Within HSE06, the zinc yttrium nitride ZnY₃N [No. 47] is found to have an electronic density of states near the Fermi level (within about 0.2 eV) of 0.472 states/eV per atom, a VRH shear modulus G of 25.41 GPa, a VRH-averaged elastic modulus E of 67.53 GPa, an isotropic Poisson ratio (VRH) of 0.329, an aggregate compressional wave velocity V_P of 4.359 km s⁻¹ and a shear sound speed (polycrystalline) of 2.201 km s⁻¹.
Within HSE06, intermetallic TiCoCu [No. 63] is found to have an electronic density of states near the Fermi level (within about 0.2 eV) of 0.259 states/eV per atom.
Within MS-B86bl, Ir5Al [P4/mmm] is found to have an electronic density of states near the Fermi level (within about 0.2 eV) of 1.147 states/eV per atom.
Within TASK, Bi₂AsN [No. 123] (using the Y₂AsN cell parameters) is found to have an electronic density of states near the Fermi level (within about 0.2 eV) of 0.187 states/eV per atom and an avg. Fermi velocity v_F of 6.361 10⁵ m/s.
The (001) surface plane of intermetallic WPt₁₂ [No. 204] (7.4 Å slab) was studied in HSE06, where its electronic density of states near the Fermi level (within about 0.2 eV) equals 0.666 states/eV per atom.
Within HSE06, the vanadium germanide V₇Ge [No. 200] is found to have an electronic density of states near the Fermi level (within about 0.2 eV) of 0.565 states/eV per atom, a VRH shear modulus G of 103.3 GPa, a VRH-averaged elastic modulus E of 265.5 GPa, an elastic stiffness constant C11 of 351.6 GPa, an elastic stiffness constant C12 of 134.2 GPa and an elastic stiffness constant C44 of 99.77 GPa.
TaW2MoP4 [P3m1] was studied in SCAN, where its electronic density of states near the Fermi level (within about 0.2 eV) equals 0.409 states/eV per atom.
Within vdW-DF3-opt2, intermetallic Nb₂Ni [No. 140] is found to have an electronic density of states near the Fermi level (within about 0.2 eV) of 1.218 states/eV per atom.
AlTi₂N MAX phase (+1.5% biaxial (112̄0) strain at constant perpendicular cell length) was studied in r2SCAN, where its electronic density of states near the Fermi level (within about 0.2 eV) equals 0.468 states/eV per atom, its total energy per atom referenced to zero strain equals 7.204 meV/atom and its mean in-plane stress (negative in compression) equals 5.826 GPa.
GaInPSb [No. 160] (under uniaxial strain of +2.4% in the [0001] direction) was studied in r2SCAN, where its electronic density of states near the Fermi level (within about 0.2 eV) equals 0.065 states/eV per atom, its total energy per atom referenced to zero strain equals 5.095 meV/atom and its σ_uniaxial (tensile > 0) equals 2.461 GPa.
AlGa₃N₃As [No. 6] ((001)-plane biaxial strain: -2.4%) was studied in PBEsol, where its electronic density of states near the Fermi level (within about 0.2 eV) equals 0.089 states/eV per atom, its total energy per atom referenced to zero strain equals 12.79 meV/atom and its mean in-plane stress (negative in compression) equals -6.114 GPa.
Within LDA, intermetallic MgCeSn [No. 139] ((100)-plane biaxial strain: +2%) is found to have an electronic density of states near the Fermi level (within about 0.2 eV) of 3.459 states/eV per atom, a spin polarization P close to the Fermi level of 77.13 % and a largest atomic spin magnetic moment of 0.737 μ_B. Experiment gives unstrained MgCeSn (Pnma) an ordered moment of 1.45 μB (for Ce, 2 K, neutron powder diffraction).
Within MS-B86bl, intermetallic Mn₇Os [No. 139] is found to have an electronic density of states near the Fermi level (within about 0.2 eV) of 0.975 states/eV per atom, a spin polarization P close to the Fermi level of -11.15 % and a largest atomic spin magnetic moment of 2.608 μ_B.
Within rSCAN, Hf₄BN [No. 65] is found to have an electronic density of states near the Fermi level (within about 0.2 eV) of 0.502 states/eV per atom.
intermetallic Nb₂Pt₃ [No. 139] was studied in AM05, where its electronic density of states near the Fermi level (within about 0.2 eV) equals 0.979 states/eV per atom.
Ga2Te3 [R-3m] (on the lattice of In2Te3) was studied in rVV10, where its electronic density of states near the Fermi level (within about 0.2 eV) equals 0.527 states/eV per atom.